* CsRhTiO₄ in Pmmn: r2SCAN+rVV10 average volume per atom 15.3 A^3/atom
* Au₂P₃ in C2/m: r²SCAN hyperbolic window width ΔE 0.00 eV, C* (CIE L*C*h) 1, lightness index L* 73, a* -1, CIE b* 0.00, solar absorptance of a flat surface 57 %
* Sr2NI in R-3m: GGA-PBEsol unit-cell edge length a 3.964 Å, unit-cell edge length c 23.07 Å, calculated density 5.016 g cm⁻³, mean nearest-neighbour (NN) spacing 2.833 Å; vs experimental value: a = 4.01 Å (powder diffraction)
* SrSnN₂ in R-3m: r²SCAN optical dielectric constant calculated with r2SCAN 7.11
* Ba₂Bi₃ in Immm: r2SCAN+rVV10 mean linear thermal expansion coefficient at 300 K within the full quasi-harmonic approximation (r2SCAN) 24.0 ppm/K, proportion of the expansion from positive-γ modes canceled by negative-γ modes at 300 K in r²SCAN 0.0 %
* h-LiBH₄: GGA-PBE formation energy -0.31 eV atom⁻¹; vs experimental value: LiBH4 (Pnma): formation enthalpy -45 kcal/mol, or -0.325 eV/atom (298 K)
* YScIr₄B₄ in F222: r²SCAN formation energy -0.77 eV atom⁻¹
* Ca₂N in R-3m, external pressure of 2 GPa: GGA-PBEsol unit-cell edge length a 3.514 Å, unit-cell edge length c 18.51 Å, calculated density 2.370 g cm⁻³, mean nearest-neighbour (NN) spacing 2.379 Å, shortest center-to-vertex distance in the Ca coordination polyhedron 2.379 Å, longest Ca–neighbour distance in the first coordination sphere 2.379 Å; vs experimental value: Ca2N (R-3m) at ambient pressure: a = 3.627, c = 18.972 Å (298 K, diffraction)
* BeZnS₂ in P3m1: optB88-vdW (remark: doubtful) lowest q = 0 optical phonon frequency ν_opt (minus sign if imaginary) 102.5 cm^-1
* MoAg in P21/m: r²SCAN (remark: doubtful) mean Fermi speed 4.942 10⁵ m/s
* 3R-CuAlO₂, biaxial ε∥ = -2%, (0001) plane: WC computed min. direct gap 2.497 eV
* LaAl₂Ga₂ in P-3m1: GGA-PBE (remark: doubtful: it includes the strain energy of another functional's geometry) formation energy -0.31 eV atom⁻¹
* YTaO4 in P-4m2: GGA-PBE lowest q = 0 optical phonon frequency ν_opt (minus sign if imaginary) -176.8 cm^-1
* RbKFeO2 in P212121: r²SCAN largest local magnetic moment (spin contribution) 3.510 μ_B
* Hf₂Pd in I4/mmm, biaxial ε∥ = +1%, (001) plane: r²SCAN lowest q = 0 optical phonon frequency ν_opt (minus sign if imaginary) 110.6 cm^-1
* Hf₂PdH₂ in I4/mmm: PBEsol with the coupling to phonons linear specific heat coefficient 14.51 mJ/(mol K²)
* MgFeO₂ in Cmc2₁: r2SCAN+U calculated density 4.69 g cm⁻³
* TiSb2 in I4/mcm, (101) surface, 8.7 Å film: r²SCAN WF 4.19 eV
* GaBAs2 in R3m, +1.5% uniaxial strain along [0001]: GGA-PBEsol lowest q = 0 optical phonon frequency ν_opt (minus sign if imaginary) 80.85 cm^-1
* AuAlGa in R-3m, 2 + 2 superlattice: r²SCAN elastic Debye temperature θD 245.5 K
* SrPdF₄ in I4/mcm: r²SCAN calculated density 4.95 g cm⁻³, cohesive energy (E_coh) 4.41 eV atom⁻¹; vs experimental value: density 4.97 g/cm³ (KBrF4 type, pycnometry)
* GdS₂ in P2₁/c: r2SCAN+rVV10 formation energy -2.02 eV atom⁻¹
* Ba₃SbF₄ in P4/mmm: r2SCAN+rVV10 minimum directional plasma frequency 0.03 eV, maximum plasma frequency over all directions 3.59 eV, √⟨v_F²⟩ 7.82 10⁵ m/s, ρ × λ 44.6 10⁻¹⁶ Ω m², product of bulk resistivity and mean free path along the most favourable axis 29.7 10⁻¹⁶ Ω m², current spin polarisation (positive for majority spin) 0.0 %
* α-AgGaO2 in R-3m: PET-OMAD-S (machine-learned potential) incompressibility 148 GPa; vs experimental value: bulk modulus 172 GPa (delafossite, powder, high-pressure X-ray diffraction)